{"formula": "Cs2Th(SH)2S2", "sg": "P-1", "xc": "HSE06", "calculated E_g (direct) [eV]": 3.65, "calculated E_g (with SOC) [eV]": 3.49, "calculated direct band gap with SOC [eV]": 3.65}
{"formula": "AuSnSb", "sg": "No. 216", "xc": "LDA (VWN)", "calculated bandgap energy [eV]": 0.00}
{"formula": "CrSnF₄", "sg": "No. 15", "case": "calculated at 300 K", "xc": "r²SCAN+U", "median heat-carrier speed in the least thermally conductive direction [km/s]": 1.2, "median phonon scattering time for heat-carrying modes in the direction of poorest heat conduction [ps]": 4.2}
{"formula": "NaSmSe2", "sg": "R-3m", "xc": "HSE06", "remark": "4f levels left out", "calculated E_g (direct) [eV]": 3.44, "calculated E_g (with SOC) [eV]": 2.38}
{"formula": "MnAuSb", "sg": "No. 216", "xc": "r²SCAN", "N(E_F) [per eV per atom]": 0.065}
{"formula": "Sc₂Co₂In", "sg": "No. 71", "xc": "r²SCAN with spin–orbit coupling", "magnetocrystalline anisotropy K [MJ/m³]": 0.058, "magnetocrystalline energy [meV per magnetic atom]": 0.015}
{"formula": "Tl2SiSe3", "sg": "P-1", "case": "electrons", "xc": "HSE06 with spin–orbit coupling", "Seebeck coefficient at 300 K and a carrier concentration of 1e+18 cm⁻³ [μV K⁻¹]": -552, "Seebeck coefficient at 300 K and a carrier concentration of 1e+19 cm⁻³ [μV K⁻¹]": -357, "Seebeck coefficient at 300 K and a carrier concentration of 1e+20 cm⁻³ [μV K⁻¹]": -184, "Seebeck coefficient at 300 K and a carrier concentration of 1e+21 cm⁻³ [μV K⁻¹]": -60}
{"formula": "La₃YO₆", "sg": "No. 73", "xc": "PBE0", "calculated bandgap energy [eV]": 5.86}
{"formula": "C22H26Br2CuN2O4", "sg": "P-1", "xc": "r²SCAN+rVV10", "conduction-band effective mass [m₀]": 14.00}
{"formula": "Tl₂TeI₆", "sg": "No. 14", "case": "at the r2SCAN+rVV10 geometry", "xc": "PBE0", "calculated bandgap energy [eV]": 2.68, "lab value": "optical gap 1.47 eV (optical)"}
{"formula": "Hf4C3As", "sg": "P63/mmc", "xc": "r²SCAN", "450 nm reflectance [%]": 39, "550 nm reflectance [%]": 38, "633 nm reflectance [%]": 43, "650 nm reflectance [%]": 45}
{"formula": "Pb3GeBr6Cl2", "sg": "C2/m", "xc": "HSE06", "calculated E_g (direct) [eV]": 3.02, "calculated E_g (with SOC) [eV]": 2.36, "calculated direct band gap with SOC [eV]": 2.49}
{"formula": "C₃H₁₀Mn₂N₂Se₂", "sg": "No. 36", "xc": "r²SCAN+rVV10", "net magnetization [Bohr magnetons per atom]": 0.00}
{"formula": "η-AuSn₄", "sg": "No. 68", "xc": "MACE-MPA-0 (machine-learned potential)", "minimum optical phonon frequency ω_min at the Γ point (imaginary modes negative) [cm-1]": 15.52}
{"formula": "ScTiO", "sg": "P4/nmm", "xc": "r²SCAN", "principal EFG component V_zz at the Sc site [×10²¹ V/m²]": -3.57, "electric field gradient asymmetry η at the scandium nucleus": 0.31, "unsigned quadrupole coupling constant (QCC) of Sc [MHz]": 19.0, "highest NQR transition frequency for Sc [MHz]": 4.03, "principal EFG component V_zz at the Ti site [×10²¹ V/m²]": 2.68, "electric field gradient asymmetry η at the titanium nucleus": 0.26}
{"formula": "In₃Ga₃AlSb₇", "sg": "No. 160", "xc": "PBEsol", "minimum optical phonon frequency ω_min at the Γ point (imaginary modes negative) [cm-1]": 21.95, "average lattice thermal conductivity at 300 K [W m⁻¹ K⁻¹]": 9.353, "lattice contribution to the thermal conductivity normal to the c axis at 300 K [W m⁻¹ K⁻¹]": 10.21, "lattice thermal conductivity parallel to c (300 K) [W m⁻¹ K⁻¹]": 7.640, "average lattice thermal conductivity of the isotopically pure crystal at 300 K [W m⁻¹ K⁻¹]": 9.431}
{"formula": "K₆MgO₄", "sg": "No. 186", "xc": "r²SCAN", "remark": "signs depend on the cell's orientation", "piezoelectric strain coefficient d15 [pC/N]": -1.5, "piezoelectric strain coefficient d31 [pC/N]": 1.7, "piezoelectric strain coefficient d33 [pC/N]": -3.7}
{"formula": "LaCoGeN", "sg": "P4/nmm", "xc": "MACE-MPA-0 (machine-learned potential)", "arithmetic mean of the Voigt and Reuss shear moduli [GPa]": 51.78, "Hill-averaged Young's modulus [GPa]": 135.2, "C11 [GPa]": 158.7, "C12 [GPa]": 72.36, "C13 [GPa]": 99.88, "C33 [GPa]": 202.1}
{"formula": "RbKZrBr₆", "sg": "No. 163", "xc": "r²SCAN+rVV10", "occupied Br 4p band centre relative to the VBM [eV]": -1.20}
{"formula": "chalcopyrite CuBSe2", "sg": "I-42d", "case": "Ge substituting for B, 1 in 8", "xc": "PBEsol", "calculated HOMO-LUMO gap [eV]": 0.000}
{"formula": "LaGa₃(BO₃)₄", "sg": "No. 155", "case": "positive charge carriers (holes)", "xc": "r²SCAN with spin–orbit coupling", "remark": "The holes are so heavy that they may hop rather than move in bands, which the calculation assumes", "Seebeck coefficient at 600 K and a carrier concentration of 1e+18 cm⁻³ [μV K⁻¹]": 792, "Seebeck coefficient at 600 K and a carrier concentration of 1e+19 cm⁻³ [μV K⁻¹]": 593, "Seebeck coefficient at 600 K and a carrier concentration of 1e+20 cm⁻³ [μV K⁻¹]": 395, "Seebeck coefficient at 600 K and a carrier concentration of 1e+21 cm⁻³ [μV K⁻¹]": 192}
{"formula": "Ba2Mg2As3", "sg": "C2/m", "case": "holes", "xc": "r²SCAN with spin–orbit coupling", "remark": "The undoped crystal's own electrons and holes change the coefficient by 10 μV/K or more up to 10¹⁸ per cm³ at 600 K and up to 10¹⁹ at 900 K, and the second set's often at heavier doping and lower temperature too. Those values hang on the gap, and on giving electrons and holes the same relaxation time. r2SCAN usually makes a gap too narrow", "Seebeck coefficient at 300 K and a carrier concentration of 1e+18 cm⁻³ [μV K⁻¹]": 518, "Seebeck coefficient at 300 K and a carrier concentration of 1e+19 cm⁻³ [μV K⁻¹]": 322, "Seebeck coefficient at 300 K and a carrier concentration of 1e+20 cm⁻³ [μV K⁻¹]": 137}
{"formula": "Cu3Ga", "sg": "Pm-3m", "xc": "r²SCAN", "N(E_F) [per eV per atom]": 0.28}
{"formula": "SrCoAgP", "sg": "P4/nmm", "xc": "r²SCAN", "Sr 4d contribution to N(E_F) in states per eV per Sr atom": 0.38, "Co 3d contribution to N(E_F) in states per eV per Co atom": 0.67, "Ag 4d contribution to N(E_F) in states per eV per Ag atom": 0.025, "P 3p contribution to N(E_F) in states per eV per P atom": 0.29}